Calculated properties

P2S7 (P21/c, #14), v_P, site 4e at 0.34 0.71 0.82
functional: HSE06
remark: From another starting structure this defect rearranged the whole cell, so a lower form exists, its energies are upper limits, and its levels may be wrong
transition level ε(+1/0) measured from the VBM: 1.52 eV
transition level ε(+1/0) measured down from the CBM: 1.44 eV
transition level ε(0/-1) measured from the VBM: 1.57 eV
transition level ε(0/-1) measured down from the CBM: 1.39 eV

ScZnAlO4 (R3m, #160), +1.2% uniaxial strain along [0001]
functional: DD-RSH-CAM
calculated E_g^dir: 6.563 eV

CaMoSbO6 (C2/c, #15), at 600 K
functional: r²SCAN+U
lattice thermal conductivity along the a axis within a single 100 nm grain: 2.1 W/m·K
b-axis lattice thermal conductivity of a single 100 nm grain: 2.0 W/m·K
c-axis lattice thermal conductivity of a single 100 nm grain: 1.1 W/m·K

alpha-tungsten hexachloride, at 2 GPa
functional: rVV10
remark: without LO-TO splitting
maximum zone-center phonon frequency (no LO-TO splitting): 397 cm⁻¹
expt.: WCl6 (R-3) at ambient pressure: highest zone-centre phonon = 409 cm⁻¹ (powder, 295 K, FT-Raman)

In2Ga2N3As (P3m1, #156), +0.8% uniaxial strain along [0001]
functional: r2SCAN
V/N: 16.2 Å³/atom

Ta3NiB3 (Cmcm)
functional: r2SCAN
average QTAIM atomic volume of Ta: 12.6 Å^3
average QTAIM atomic volume of Ni: 11.2 Å^3
average QTAIM atomic volume of B: 9.5 Å^3

Ni2ZnIn2 (P-3m1, #164)
functional: r2SCAN
real part of the dielectric function at 633 nm: 3.9
optical dielectric constant (imaginary part, 633 nm): 15

LiAuF4 (C2/c)
functional: r2SCAN
average QTAIM charge of Li: 0.92 e
average QTAIM charge of Au: 1.57 e
average QTAIM charge of F: -0.62 e

1:2 ordered perovskite barium magnesium niobate, neutral v_O
functional: r²SCAN with the RPA's correction
formation energy of a neutral O vacancy including the random phase approximation correction: 6.60 eV

Li2CeYF8 (I-4, #82)
functional: r²SCAN+U
average QTAIM charge of Li: 0.92 e
average QTAIM charge of Ce: 2.36 e
average QTAIM charge of Y: 2.41 e
average QTAIM charge of F: -0.83 e

CsLiZrF6 (P312), -1.5% biaxial strain in the (0001) plane
functional: r2SCAN
V/N: 18.2 Å³/atom

Mg2Ru7O18 (P-1, #2)
functional: r2SCAN
volume scaling exponent of the magnetic moment: 0.50
B: 119 GPa

La2Al3Ge (P-6m2, #187)
functional: r2SCAN
La 5d projected DOS at the Fermi level (states/eV per La atom): 0.76
La 4f projected DOS at the Fermi level (states/eV per La atom): 0.061
Al 3p projected DOS at the Fermi level (states/eV per Al atom): 0.17
Ge 4s projected DOS at the Fermi level (states/eV per Ge atom): 0.019
Ge 4p projected DOS at the Fermi level (states/eV per Ge atom): 0.18

BaZnBi2 (P4/nmm, #129)
functional: r²SCAN+rVV10
first-neighbor distance r(Zn–Bi): 2.84 angstrom
smallest bismuth–bismuth separation d_min: 3.26 angstrom
first-neighbor distance r(Ba–Bi): 3.56 angstrom

K3(B12H12)I (R-3m), electrons
functional: HSE06+SOC
thermopower at room temperature for a doping level of 1e+18 cm⁻³: -385 μV/K
thermopower at room temperature for a doping level of 1e+19 cm⁻³: -196 μV/K
thermopower at room temperature for a doping level of 1e+20 cm⁻³: -60 μV/K

Ce3ThO8 (Pm-3m, #221)
functional: r2SCAN
elastic constant C11: 364 GPa
elastic constant C12: 107 GPa
elastic constant C44: 57.4 GPa

BaGaSb (P3m1, #156)
functional: r²SCAN+rVV10
Ba RMS displacement per axis at 298 K: 0.110 angstrom
Ga RMS displacement per axis at 298 K: 0.110 angstrom
Sb RMS displacement per axis at 298 K: 0.106 angstrom

CdMnOS (Pmmn, #59), spins up-down-up-down
functional: OFR2
magnetization M: 0.00 Bohr magnetons per atom

glassy Ge19Sn5Se76
functional: r²SCAN+rVV10
remark: a learned potential made the glass
density d: 4.27 g/cm^3

ZnSnP2 (R3m)
functional: HSE06
calculated E_gap: 0.47 eV
expt.: ZnSnP2 (I-42d): band gap = 1.68 eV

Ba3CoO5 (I4/mcm)
functional: r²SCAN+U and HSE06
frequency of the strongest IR mode: 646 cm⁻¹
intensity of the strongest IR band: 1322 km/mol
total integrated IR intensity: 5642 km/mol
highest infrared-active longitudinal optical mode frequency: 714 cm⁻¹

In3GaAs3Sb (Pmm2, #25)
functional: r2SCAN
ρ_calc: 5.537 g/cm^3
average nearest-neighbor distance ⟨d_NN⟩: 2.591 angstrom
unit-cell parameter a: 4.314 angstrom
lattice parameter b: 8.677 angstrom
lattice parameter c: 6.094 angstrom
⟨d_NN⟩ (As site, 4-fold coordination): 2.607 angstrom

Zn2HfO4 (C2/m), at 300 K
functional: r2SCAN
lattice contribution to the thermal conductivity parallel to a: 8.4 W/m·K
κ_lat (b axis): 17 W/m·K
lattice thermal conductivity along the c axis: 12 W/m·K

TlAgTeO3 (Iba2, #45)
functional: r²SCAN+rVV10
elastic constant C11: 51.5 GPa
elastic constant C12: 23.1 GPa
elastic constant C13: 22.7 GPa
elastic constant C22: 62.5 GPa
elastic constant C23: 21.3 GPa
elastic constant C33: 44.8 GPa

Tl4Al3Ge3O12I (P-43n, #218), temperature: 300
functional: Boltzmann equation in PET-MAD, on a structure that the potential relaxed and DFT didn't
direction-averaged lattice thermal conductivity at room temperature from the phonon BTE with a machine-learning interatomic potential: 0.85 W/m·K
largest principal value of the lattice thermal conductivity tensor at room temperature (machine learning interatomic potential, phonon BTE): 0.85 W/m·K
Boltzmann-transport lattice thermal conductivity κ_l along the poorest-conducting direction at room temperature from a machine-learned force field: 0.85 W/m·K
lattice thermal conductivity anisotropy ratio κ_max/κ_min at room temperature (BTE, machine-learned potential): 1.00
average lattice thermal conductivity without isotope scattering at room temperature from the Boltzmann transport equation with a machine-learned interatomic potential: 0.85 W/m·K
average phonon linewidth as a percentage of frequency at room temperature from a BTE calculation with a machine learning potential (MLP): 5.58 %

C5H2N2O6U (C2/c, #15)
functional: r²SCAN+SOC
valence-band spin splitting Δ_v: 0.00 meV
α (VB spin splitting): 0.00 eV Å
conduction-band spin splitting: 0.00 meV
spin-splitting strength α in the conduction band: 0.00 eV Å

RbTi3Bi5 (P6/mmm, #191)
functional: r²SCAN+rVV10
magnetization M: 0.00 Bohr magnetons per atom

CaYIn (P63/mmc, #194)
functional: r2SCAN
Ca 3d projected DOS at the Fermi level (states/eV per Ca atom): 0.12
Y 4d projected DOS at the Fermi level (states/eV per Y atom): 0.20
In 5s projected DOS at the Fermi level (states/eV per In atom): 0.002
In 5p projected DOS at the Fermi level (states/eV per In atom): 0.083

C40H60N2O6 (P-1, #2)
functional: rVV10
lattice parameter b: 10.66 angstrom
lattice parameter c: 16.45 angstrom
ρ_calc: 1.292 g/cm^3
average nearest-neighbor distance ⟨d_NN⟩: 1.129 angstrom
minimum first-shell coordination distance d_min of N: 1.368 angstrom
maximum distance from N to its first-shell neighbors: 1.476 angstrom
expt.: a = 5.097, b = 10.746, c = 16.604 Å (single crystal, 120 K, single-crystal X-ray diffraction, on the paper's own axes)

Cs3NdBi2Te6 (C2/m, #12)
functional: r²SCAN+rVV10 shifted to the HSE06 gap
refractive index extrapolated to infinite wavelength: 2.95
high-frequency relative permittivity: 8.71
refractive index n (λ = 589 nm): 3.64
Δn(λ → ∞): 0.275
589 nm birefringence: 0.673
photon energy at which the direct absorption coefficient reaches 1 μm⁻¹: 2.47 eV

K2AuBi (Cmcm), (100) surface, ending in K over AuBi, from the bulk band edges
functional: r²SCAN+rVV10
surface electron affinity (EA): 0.82 eV

glassy 71.1SiO2-11.1Al2O3-17.8TiO2 (mol%)
functional: r²SCAN+rVV10
remark: a learned potential made the glass
Cahill minimum lattice thermal conductivity at room temperature: 1.1 W/m·K
κ_min (Cahill-Pohl, high-T limit): 1.3 W/m·K
longitudinal sound speed c_L: 6.08 km/s
shear wave velocity: 3.54 km/s